Simulation summary

Compound & Space group & System & experiment & Functional & Remark & net magnetic moment μ [μB/atom] \\
\hline
(110) ZrNbMn₂ surface & P4/mmm & film 8.7 angstroms in thickness & - & optPBE-vdW & - & 0.43 \\
YCuS₂ & Pnma & - & - & r²SCAN+rVV10 & - & 0.00 \\
GdRh₃C & Pm3̄m & - & saturation moment per atom = 1.368 μB (cubic perovskite, ceramic, 2 K, isothermal magnetisation) & HSE & - & 1.40 \\
Bi₃In₅Se₁₂ & Ia3̄d & - & - & HSEsol & - & 0.00 \\
zircon-type TmCrO₄ & - & - & - & r²SCAN+U & 4f moments left out & 0.17 \\
TiNb₂O₆ & P4₂/mnm & - & - & r²SCAN+U+rVV10 & - & 0.22 \\
Ag₃Sn₃Se₈ & R3̄m & - & - & r²SCAN+rVV10 & the magnetic order is undecided & 0.05 \\
CdCl2-type NiCl2 & R-3m & - & - & r²SCAN+U+rVV10 & - & 0.00 \\
Sr₅TaN₅ & Pbcm & - & - & r²SCAN & - & 0.00 \\
Ag2Mn2GeS6 & C2/m & - & - & r²SCAN & - & 0.00 \\
Ca₃Ni₈Ga & R3m & - & - & r²SCAN & - & 0.10 \\
HfRu₂Te₆ & Pc & - & - & r²SCAN+rVV10 & - & 0.00 \\
FeCo2InN & P4/mmm & - & - & AM05 & - & 0.62 \\
TaFe₃Ni₂ & Fmm2 & - & - & GGA-PBEsol & - & 1.20 \\
orthorhombic WB & - & - & - & r²SCAN & - & 0.00 \\
(101̄0) Cs₂ScCoBr₆ surface & P3̄m1 & film 6.6 angstroms in thickness & - & LDA & - & 0.20 \\
Sc₃SeS₂ & P6₃/mmc & - & - & GGA-PBEsol & - & 0.00 \\
Mn₃RuGaSb₅ & P3m1 & - & - & r²SCAN+rVV10 & - & 0.75 \\
CoNi₂Ga & P4/mmm & under biaxial strain of -2% in the (001) plane & - & HSE & - & 0.68 \\
TaNb₂Mn₉ & R3̄m & - & - & r²SCAN & - & 0.00 \\
CeB₆ & Pm3̄m & - & - & PBE+D3 & in its own antiferromagnetic order & 0.00 \\
Pt₅NiCu₄ & P4/mmm & - & - & HSE12 & - & 0.16 \\
ScCo6As4 & P-6m2 & - & - & r²SCAN & - & 0.00 \\
Ba₂LaFeO₆ & Fm3̄m & - & - & r²SCANh & not the ground state & 0.30 \\